First-principles data

Formula & Symmetry & Case & expt. & Functional & Remark & Result \\
\hline
La$_2$ScAlO$_6$ & P$\bar{6}$m2 & - & - & MS2 & - & formation energy per atom -3.08 eV atom⁻¹ \\
NiFeV$_4$O$_{12}$ & C2 & - & - & r2SCAN+U and HSE06 & signs depend on the cell's orientation & piezoelectric coefficient d$_{14}$ 0.2 pC/N; piezoelectric coefficient d$_{16}$ 1.9 pC/N; piezoelectric coefficient d$_{21}$ 0.1 pC/N; piezoelectric coefficient d$_{22}$ 0.7 pC/N; piezoelectric coefficient d$_{23}$ -0.3 pC/N; piezoelectric coefficient d$_{25}$ 1.8 pC/N \\
ZnAlVO$_4$ & Imma & - & - & DFT-HSE06 & - & electronic part of the relative permittivity (ε$_{el}$) 3.80; refractive index 1.95; Δn 0.124; normal-incidence reflectance below the band gap 0.104; electronic polarizability α$_e$ 8.11 Å³ per formula unit \\
fcc Ag(111)/orthorhombic Sr$_2$Sn(100) & - & - & - & r2SCAN+rVV10 & - & closest atomic contact across the interface 2.78 angstrom; interface dipole (ID) 2.45 eV \\
IrAsSe & P2$_1$3 & - & IrAsSe (pyrite-type derivative): density = 10.97 g/cm³ (298 K, X-ray density) & DFT-r2SCAN & - & ρ 10.79 g/cm^3; ⟨d$_{NN}$⟩ 2.449 angstrom; lattice parameter along the a axis 5.972 angstrom; average nearest-neighbor distance around As (CN = 4) 2.456 angstrom \\
Cd2P3I & C2/c & at 300 K & - & DFT-r2SCAN & - & heat-carrier mean free path (median) 49 nm; thermal-conductivity-weighted median phonon group velocity 1.9 km/s; median τ of heat-carrying phonons 27 ps \\
Ca$_3$V$_5$O$_{12}$ & C2/c & - & - & r2SCAN+U & - & effective mass m$_n$* for electrons 19° away from the c axis 5.7 mₑ; electron effective mass m$_e$* along the b direction 6.5 mₑ; m$_e$* at 19° from the (100) plane normal 11 mₑ \\
PbSO3 & Pnma & - & PbSO3 (P21/m): refractive index = 2.052 (at 589 nm, immersion liquids) & r2SCAN shifted to the HSE06 gap & - & refractive index n$_a$ at 589 nm 2.08; refractive index along the b axis at 589 nm 2.07; refractive index n$_c$ at 589 nm 2.09 \\
RbNaCaCl$_4$ & Imma & - & - & r2SCAN+rVV10 & - & energy separation between the two highest valence bands 0.00 eV \\
Y$_2$RuIrIn & Imm2 & - & - & PBEsol + SOC & - & intrinsic resistivity at 300 K 51.0 uOhm cm \\
LaYCr2O8 & I-4m2 & - & - & r2SCAN+U & - & Curie temperature 36 K; mean-field critical temperature 58 K; Θ$_{CW}$ 57 K; total magnon bandwidth W$_{mag}$ 72 meV; spin-wave exchange stiffness D 68 meV Å²; exchange stiffness coefficient 0.32 pJ/m \\
Cr6Al2GaB6 & C2/m & +3% biaxial strain in the (100) plane & - & OFR2 & - & average DOS within approximately ±0.4 eV of the Fermi level 0.648 states/eV per atom \\
Ge$_2$Po$_2$TeS & Pm & (1+1) SL & - & rev-vdW-DF2 & - & average nearest-neighbor distance around Te (CN = 2) 2.765 angstrom; average nearest-neighbor distance around S (CN = 2) 2.462 angstrom \\
CdGaTaO5 & C2/c & - & - & DFT-r2SCAN & - & m$_e$* at 4° from the (100) plane normal 0.33 mₑ; electron effective mass m$_e$* along the b direction 0.43 mₑ; effective mass m$_n$* for electrons 4° away from the c axis 0.59 mₑ \\
Mg$_6$Si$_2$NF & Fm$\bar{3}$m & - & - & DFT-r2SCAN & - & formation energy per atom -0.72 eV atom⁻¹ \\
In$_2$Te$_2$BrI & Cm & - & - & rVV10 & - & volume 37.7 A^3/atom \\
LiSm2OsO6 & P21/c & at 600 K & - & DFT-r2SCAN & - & heat-carrier mean free path (median) 16 nm; thermal-conductivity-weighted median phonon group velocity 2.5 km/s; median τ of heat-carrying phonons 4.8 ps \\
Sr$_4$Bi$_2$S & I4/mmm & - & - & r2SCAN+rVV10 & - & S NQCC (absolute value) 7.75 MHz; frequency of the uppermost S NQR line 3.87 MHz \\
TaNiPt$_2$ (001) surface & Pmmn & spin-restricted & - & DFT-r2SCAN & - & surface energy per unit area 1.95 J/m² \\
Ti$_3$W(PO$_4$)$_6$ & R3 & - & - & DFT-r2SCAN & - & per-atom electron population of the occupied Ti(3d) states 1.9; occupied Ti 3d band center relative to the valence band maximum -3.90 eV; per-atom electron population of the occupied W(5d) states 3.1; occupied W 5d band center relative to the valence band maximum -5.64 eV; per-atom electron population of the occupied P(3p) states 1.0; occupied P 3p band center relative to the valence band maximum -5.17 eV \\
ScSb$_3$Te$_6$ & R$\bar{3}$m & - & - & r2SCAN+rVV10 & - & calculated E$_g$ (direct) 0.80 eV; calculated band gap including spin-orbit coupling 0.62 eV \\
BaAgIn$_2$Sn & I4mm & - & - & DFT-r2SCAN & - & per-atom electron population of the occupied In(5p) states 2.2; normalized first moment of the occupied In 5p projected density of states about E$_F$ -2.97 eV; per-atom electron population of the occupied Sn(5s) states 1.5; normalized first moment of the occupied Sn 5s projected density of states about E$_F$ -7.33 eV; per-atom electron population of the occupied Sn(5p) states 3.2; normalized first moment of the occupied Sn 5p projected density of states about E$_F$ -2.44 eV \\
W$_4$Tc & I4/m & - & - & r2SCAN, at 300 K with vibrations & - & equilibrium volume at 300 K (r2SCAN + phonons) 15.68 A^3/atom \\
Sr$_2$Cu(SeO$_3$)$_2$Cl$_2$ & P2$_1$/c & - & - & r2SCAN+U & - & volume 16.3 A^3/atom \\